At the r²SCAN+rVV10 level, OsAgNa₂Cl₈ in P2/m, No. 10 shows a θ_CW of -170 K. Experiment gives HoFeO3 (Pnma) an optical gap of 2.07 eV (taking the gap as direct, at room temperature, from a Tauc plot of absorbance, on a polycrystal). At the HSE06 level, orthorhombic holmium orthoferrite (remark: 4f levels left out) shows a theoretical E_g^dir of 3.65 eV. At the r2SCAN level, AlZn₂Ag in R3m, No. 160 shows a cell volume per atom of 16 Å^3/atom. According to r²SCAN with HSE06 band edges, oxygen-site nitrogen in NbTaLi₂O₆ in R3, No. 146 (Wyckoff position 9b at (0.05, 0.7, 0.28)) has a spectral width of the emission at room temperature (e⁻ capture, initial q = 0) of 0.72 eV. When GeSe (Pnma) is measured, the thermal conductivity is 1.8 W/(m K) (polycrystal, 300 K). At the r²SCAN+rVV10 level, germanium monoselenide in R-3m, No. 166 (temp. 300 K) shows a lattice heat conductivity of 5.9 W m⁻¹ K⁻¹, a lattice thermal conductivity κ_l in the absence of isotopic disorder of 6.0 W m⁻¹ K⁻¹, a phonon thermal conductivity κ_ph in grains of size 100 nm of 4.0 W m⁻¹ K⁻¹, a lattice thermal diffusivity (D_lat) of 3.5 mm²/s, a volumetric heat capacity at constant volume of 1.67 MJ/(m³ K) and a heat-capacity-weighted phonon–phonon linewidth in per cent of frequency of 1.4. At the r²SCAN+D3(BJ) level, NbTlO₄ in P2/c, No. 13 shows a wavenumber of the lowest-lying optical phonon at the Brillouin zone centre (negative if imaginary) of 85.11 1/cm, a ⟨ε_∞⟩ of 5.820 and an orientationally averaged refractive index in the long-wavelength limit of 2.412. As measured, Cu9Mg2Y (P63/mmc) has a Debye temperature of 320 K (calorimetric, linear fit of C/T against T^2 below 9 K). At the r2SCAN level, Cu₉Mg₂Y in P6₃/mmc, No. 194 shows a highest lattice vibrational frequency of 300 1/cm, a mean vibrational frequency of 166 1/cm, a Θ_D from the first moment of the phonon DOS of 318 K, a maximum phonon gap width Δω_max of 0 1/cm, an E_ZPE of 30.9 meV/atom and a specific isochoric heat capacity c_v at T = 298 K of 0.398 J/g·K. As measured, Nb (Im-3m) has a plasma energy of 7.91 eV (from infrared Drude fit, optical). According to r2SCAN, body-centered cubic niobium metal has an unscreened Drude plasma energy of 9.25 eV, a lowest plasmon energy of 10.65 eV, a plasmonic FOM (−Re ε/Im ε) at 633 nm of 0.09, a solar absorptivity of the opaque material of 31 %, a visible light transmittance of a 10 nm film of 22 % and a ⟨ε_2^inter⟩ (800–2500 nm) of 7.9. At the PBEsol level, a Ni₂PdPtFe₆(110) slab in P4mm, No. 99 (t_film = 5.6 Å) shows a WF of 4.8 eV. According to PBEsol, Mg₂SnF₆ in P-62m, No. 189 has a theoretical energy gap of 3.9 eV. According to r2SCAN, AlCuMgLi in F-43m, No. 216 has a cell volume per atom of 15 Å^3/atom. At the r2SCAN level, Ir₅WTi₆ in Cmmm, No. 65 shows a lattice parameter a of 4.303 angstrom, a unit-cell edge length b of 12.92 angstrom, a unit-cell parameter c of 6.454 angstrom, a density of 13.26 g/cc, a mean nearest-neighbour distance of 2.672 angstrom and a mean bond length at the Ti site for 14-fold coordination of 2.868 angstrom.